At the r2SCAN+rVV10 level, C8H16Au2N8Zn (C2/m) shows a dω/dP of the highest-frequency phonon of 2.6 cm-1/GPa, a −d ln ω_max/d ln V of 0.01, a minimum Grüneisen coefficient of vibrational modes with wavenumbers of at least 50 cm-1 of -0.21 and a bulk modulus of 13 GPa.
At the r2SCAN+rVV10 level, YAlC (Cmcm) shows a dω/dP of the highest-frequency phonon of 6.7 cm-1/GPa, a −d ln ω_max/d ln V of 1.17, a minimum Grüneisen coefficient of vibrational modes with wavenumbers of at least 50 cm-1 of 0.58 and a bulk modulus of 105 GPa.
According to r2SCAN+rVV10, MgHg3S4 (P-43m) has a dω/dP of the highest-frequency phonon of 10.8 cm-1/GPa, a −d ln ω_max/d ln V of 1.96, a minimum Grüneisen coefficient of vibrational modes with wavenumbers of at least 50 cm-1 of 1.37 and a bulk modulus of 62 GPa.
At the r2SCAN meta-GGA level, β-Zn2V2O7 (C2/m) shows a dω/dP of the highest-frequency phonon of 1.8 cm-1/GPa, a −d ln ω_max/d ln V of 0.16 and a bulk modulus of 83 GPa. In experiments on Zn2V2O7 (C2/c), the bulk modulus is 58 GPa (powder, synchrotron XRD under pressure).
At the r2SCAN meta-GGA level, LaNi2Ge2 (I4/mmm) shows a dω/dP of the highest-frequency phonon of 3.0 cm-1/GPa, a −d ln ω_max/d ln V of 1.42, a minimum Grüneisen coefficient of vibrational modes with wavenumbers of at least 50 cm-1 of 1.38 and a bulk modulus of 111 GPa.
According to r2SCAN meta-GGA, CaCu2Ge2 (I4/mmm) has a dω/dP of the highest-frequency phonon of 5.4 cm-1/GPa, a −d ln ω_max/d ln V of 2.05, a minimum Grüneisen coefficient of vibrational modes with wavenumbers of at least 50 cm-1 of 1.74 and a bulk modulus of 88 GPa.
According to r2SCAN+U, BiCr3(BO3)4 (R32) has a dω/dP of the highest-frequency phonon of 5.0 cm-1/GPa, a −d ln ω_max/d ln V of 0.69, a minimum Grüneisen coefficient of vibrational modes with wavenumbers of at least 50 cm-1 of -8.3 and a bulk modulus of 179 GPa.
According to r2SCAN meta-GGA, cubic Laves phase NbCr2 has a dω/dP of the highest-frequency phonon of 3.2 cm-1/GPa, a −d ln ω_max/d ln V of 1.88, a minimum Grüneisen coefficient of vibrational modes with wavenumbers of at least 50 cm-1 of 0.58 and a bulk modulus of 242 GPa. Measurements on it find a bulk modulus of 229.4 GPa (experiment quoted from Chu et al. 1995).
At the r2SCAN+U level, HfVO4 (P2/c) shows a dω/dP of the highest-frequency phonon of 4.0 cm-1/GPa, a −d ln ω_max/d ln V of 1.22, a minimum Grüneisen coefficient of vibrational modes with wavenumbers of at least 50 cm-1 of 0.42 and a bulk modulus of 242 GPa.
According to r2SCAN meta-GGA, CaAl2Se2S2 (Cccm) has a dω/dP of the highest-frequency phonon of 6.0 cm-1/GPa, a −d ln ω_max/d ln V of 0.48, a minimum Grüneisen coefficient of vibrational modes with wavenumbers of at least 50 cm-1 of 0.07 and a bulk modulus of 39 GPa.
At the r2SCAN meta-GGA level, VSe (P63/mmc) shows a dω/dP of the highest-frequency phonon of 4.8 cm-1/GPa, a −d ln ω_max/d ln V of 1.54, a minimum Grüneisen coefficient of vibrational modes with wavenumbers of at least 50 cm-1 of 1.3 and a bulk modulus of 83 GPa.
According to r2SCAN meta-GGA, LaYCu2O2Te2 (P4mm) has a dω/dP of the highest-frequency phonon of 5.1 cm-1/GPa, a −d ln ω_max/d ln V of 0.87, a minimum Grüneisen coefficient of vibrational modes with wavenumbers of at least 50 cm-1 of 0.63 and a bulk modulus of 75 GPa.
According to r2SCAN+rVV10, Ag2HgSI2 (Cmc21) has a dω/dP of the highest-frequency phonon of 1.4 cm-1/GPa, a −d ln ω_max/d ln V of 0.12, a minimum Grüneisen coefficient of vibrational modes with wavenumbers of at least 50 cm-1 of -0.08 and a bulk modulus of 30 GPa.
According to r2SCAN meta-GGA, ZnAlCrS4 (Imma) has a dω/dP of the highest-frequency phonon of 7.1 cm-1/GPa, a −d ln ω_max/d ln V of 1.60, a minimum Grüneisen coefficient of vibrational modes with wavenumbers of at least 50 cm-1 of -0.2 and a bulk modulus of 95 GPa.
According to r2SCAN meta-GGA, Cr3Si-type Mo3Al has a dω/dP of the highest-frequency phonon of 2.5 cm-1/GPa, a −d ln ω_max/d ln V of 1.65, a minimum Grüneisen coefficient of vibrational modes with wavenumbers of at least 50 cm-1 of 1.3 and a bulk modulus of 235 GPa.